tetragonal SrRhGe3 (I4mm), Sr(3d5/2) photoemission peak by HSE -> binding energy from the Fermi level 131.66 eV
cubic Cs6MgCl8 (Fm-3m) by HSE -> calculated least direct gap 5.54 eV, calculated band gap with spin-orbit coupling 5.43 eV
MgIn2Ge2 (P4/mbm) by r²SCAN+rVV10 -> density 5.97 g/cm³, energy above competing phases 191 meV/atom, cohesive energy 2.96 eV/atom, states at Fermi level 0.39 per eV per atom
Co3FeS4 (P-43m) by r²SCAN -> elastic constant (C11) 94.0 GPa, elastic constant (C12) 20.2 GPa, elastic constant (C44) 25.5 GPa
monoclinic TiGeO4 (P21/c), N_O, site 4e at 0.35 0.7 0.66 by r²SCAN with HSE06 band edges -> emission width at 300 K (hole capture at charge -1) 0.65 eV
orthorhombic TeO2 (Fdd2), +2% uniaxial strain along [010], other dimensions held by HSEsol -> calculated band gap 4.28 eV [measured: unstrained TeO2 (P41212): band gap = 3.58 eV (powder, 295 K, diffuse reflectance)]
triclinic Ti2ON2 (P1) by r²SCAN+rVV10 -> formation energy -2.20 eV/atom
Ca2CoSbO6 (P21/c) by r²SCAN+U -> distance to the next valence band of its spin 0.01 eV